First-principles data

monoclinic Mo4CuGd2KO16 (C2/c) | DFT-r2SCAN | V/N: 13.5 Å³/atom; vs experimental value: volume 13.63 Å³/atom (diffraction)
orthorhombic Ba5TeSe4 (Immm), hole transport | HSE06 with spin–orbit coupling | maximum S²σ/τ at 300 K: 7.2 ×10¹⁰ W/(m K² s) | maximum S²σ/τ at 600 K: 20 ×10¹⁰ W/(m K² s) | maximum S²σ/τ at 900 K: 30 ×10¹⁰ W/(m K² s)
tetragonal RhNi3Ca2P4 (P-4m2) | DFT-r2SCAN | mean atoms-in-molecules (AIM) charge on Ca: 1.39 e | mean atoms-in-molecules (AIM) charge on Ni: -0.02 e | mean atoms-in-molecules (AIM) charge on Rh: -0.34 e | mean atoms-in-molecules (AIM) charge on P: -0.60 e
cubic PbSO (P213) | WC (remark: doubtful: it includes the strain energy of another functional's geometry) | formation enthalpy: -0.33 eV atom⁻¹
cubic Y2O3 (Ia-3), vacancy of O next to interstitial H | DFT-HSE06 (remark: the atom fills the vacancy) | association energy ((Va_O–H_i)^1+ from Va_O^2+ + H_i^1-, positive means attraction): 2.59 eV
monoclinic Au3Ni2LaSb4 (Pm) | r2SCAN+rVV10 | density: 10.14 g/cc | ΔE vs. competing phases: 153 meV/atom | crystal binding energy relative to isolated atoms: 3.99 eV atom⁻¹ | total DOS at the Fermi energy: 0.36 per eV per atom
tetragonal Al3MgSc12 (P4/mmm) | DFT-r2SCAN | minimum Sc–Al interatomic distance: 3.12 Å | closest Sc–Sc contact distance: 3.12 Å | minimum Sc–Mg interatomic distance: 3.16 Å
tetragonal NiBa4Se3 (I4/mmm) | r2SCAN+rVV10 | V/N: 34.9 Å³/atom